Calculated properties

formula  space group  system  theory  remark  result  observed
K4H2ClBr  No. 10  biaxial ε∥ = +3%, (001) plane  GGA-PBEsol  -  lowest ω_opt(Γ) (< 0 if imaginary) 50.28 cm-1  -
Ta2Rh2InSb  No. 122  -  r²SCAN  -  ab-plane hole mass 0.37 m0; hole mass parallel to the c-axis 2.5 m0  -
HfRhIn5  No. 123  -  r²SCAN  -  plasma frequency 5.01 eV; root mean square (RMS) electron velocity on the Fermi surface 7.60 ×10⁵ m/s; ρλ 15.4 ×10⁻¹⁶ Ω m²; lowest plasma frequency ωp 3.73 eV; maximum plasma energy ħω_p 5.54 eV; ρλ along the most favorable axis 12.7 ×10⁻¹⁶ Ω m²  -
Tl2CuAsO4  No. 4  V_Tl^0 (4-fold site), 32 atoms per supercell, pure elements as reference  r²SCAN  doubtful: it includes the strain energy of another functional's geometry  formation enthalpy 2.0 eV  -
rhombohedral Ba3Nb2O8(0001)/cubic zinc gallate (111) heterojunction  -  -  r2SCAN+rVV10 with HSE06 band edges  -  VBO (Ba3Nb2O8 − ZnGa2O4) -1.27 eV; CBO (Ba3Nb2O8 − ZnGa2O4) 0.50 eV  -
Tl6MnNbS8  P-43m  -  r2SCAN+rVV10  -  NV (300 K) 9.5e+18 per cm³; separation of the two highest valence bands in the VBM spin channel 0.00 eV; energy offset to the valence-band maximum of the other spin channel 1.52 eV  -
ordered UNI0.5Cl0.5  No. 99  -  GGA-PBEsol  -  net spin moment 0.7 μB per atom  -
Be2GeSiP4  I-4, tetragonal  substitutional Sm on the Ge site, in the growth limit that most favours this defect  r2SCAN with HSE06 band edges  -  defect formation energy E^f for a mid-gap Fermi level 3.37 eV  -
Hf3Ni4As4  I-42m  -  r²SCAN  -  bulk modulus 135 GPa  -
C10H8CdCl2N2  No. 15  -  r2SCAN+rVV10  -  bulk modulus divided by modulus of rigidity 2.96; vl 3.26 km s⁻¹; transverse elastic wave velocity vt 1.57 km s⁻¹; average sound speed v_avg 1.77 km s⁻¹; ΘD 235 K; theoretical minimum κL 0.71 W/m·K  -
ScF3  No. 194  in the unit cell of YF3  GGA-PBEsol  -  harmonic average of the effective mass of holes over crystal directions 2.536 m0  -
Ca2GaMoO6  No. 14  -  r2SCAN+U  -  phonon cutoff frequency 799 cm-1; ⟨ωph⟩ 342 cm-1; Debye temperature from the mean phonon frequency 657 K; maximum phonon gap 88 cm-1; zero-point energy 63.7 meV atom⁻¹; mass-specific isochoric heat capacity at 298 K 0.572 J/g·K  -
ε-Au3In  -  -  r²SCAN  without LO-TO splitting  maximum zone-center phonon frequency (no LO-TO splitting) 149 cm-1  -
C8H16Cl3N4S2Sb  No. 2  -  r2SCAN+rVV10  -  Bader partial charge averaged over N sites -1.30 e; Bader partial charge averaged over H sites 0.16 e; Bader partial charge averaged over Sb sites 1.47 e; Bader partial charge averaged over C sites 0.47 e; Bader partial charge averaged over S sites -0.22 e; Bader partial charge averaged over Cl sites -0.69 e  -
NdMn2O5  No. 55  -  r2SCAN+U  -  mean atomic volume 12 Å³ per atom  volume 11.40 Å³/atom (293 K, diffraction)
Ta2PtTe7  C2/m  -  r2SCAN+rVV10  -  number of 5d electrons per platinum atom in filled states 8.8; platinum 5d band centre (filled states only, Fermi level at zero) -4.33 eV; number of 5d electrons per tantalum atom in filled states 4.0; tantalum 5d band centre (filled states only, Fermi level at zero) -3.03 eV; number of 5s electrons per tellurium atom in filled states 1.8; tellurium 5s band centre (filled states only, Fermi level at zero) -11.64 eV  -
ordered PdIn0.75Ga0.25  No. 146  -  r²SCAN  -  elastic stiffness constant C15 5.8 GPa  -
ordered Na0.5Li0.5GaSe2  No. 82  -  HSE  -  theoretical bandgap energy 3.1 eV  -
MgCd4S5  I-4  at 300 K  r2SCAN+rVV10  -  lattice thermal conductivity (kL) 6.7 W/m·K; lattice thermal conductivity κl in the absence of isotopic disorder 6.9 W/m·K; κph with boundary scattering for 100 nm grains 2.6 W/m·K; phonon thermal diffusivity 4.3 mm²/s; isochoric volumetric heat capacity 1.55 MJ/(m³ K); anharmonic phonon line width in % of frequency (heat-capacity-weighted average) 1.2  -
ordered NbSe0.5S1.5  No. 8  -  r2SCAN+D3(BJ)  -  formation energy per atom -1.2 eV/atom  -
half-Heusler LiCdP  -  -  the relaxation of a second structure type (r2SCAN)  -  change in DFT band gap on transformation to the ZrBeSi-type structure -0.57 eV; volume change on transformation to the ZrBeSi-type structure -0.2 %  -
chalcopyrite ZnSnSb2  -  biaxial ε∥ = -0.75%, (110) plane  GAM  -  mean atomic volume 34 Å³ per atom  -
SrCu11  No. 141  -  r²SCAN  -  number of 3d electrons per copper atom in filled states 9.8; copper 3d band centre (filled states only, Fermi level at zero) -3.03 eV  -
Y3Zn3Si  Imm2  -  r²SCAN  -  mean atomic volume 22 Å³ per atom  -